First-principles data

r²SCAN predicts that SnZnPt6 (No. 123) has an energy above the convex hull of 3 meV atom⁻¹, an E_coh of 5.23 eV/atom, a density of states at the Fermi level of 0.74 per eV per atom, a γ_bare of 14.00 mJ/(mol K²), a mass density of 18.1 g/cm^3 and a formation enthalpy with spin-orbit coupling of -0.352 eV/atom. r²SCAN gives SnNiLa (No. 12) an energy above the convex hull of 14 meV atom⁻¹, an E_coh of 4.58 eV/atom, a density of states at the Fermi level of 0.71 per eV per atom, a γ_bare of 5.04 mJ/(mol K²), a mass density of 7.49 g/cm^3 and a formation enthalpy with spin-orbit coupling of -0.638 eV/atom. As measured, SnNiLa (Pnma) has a Sommerfeld coefficient of 11.4 mJ/(mol K²) (at low temperatures, from the heat capacity). r²SCAN predicts that Mn2ZrCP (No. 63) has an energy above the convex hull of 66 meV atom⁻¹, an E_coh of 5.30 eV/atom, a density of states at the Fermi level of 0.50 per eV per atom, a γ_bare of 5.90 mJ/(mol K²) and a mass density of 6.42 g/cm^3. PBEsol+DMFT gives LiRhCa2N (No. 123) a Sommerfeld coefficient γ of 5.805 mJ/(mol K²).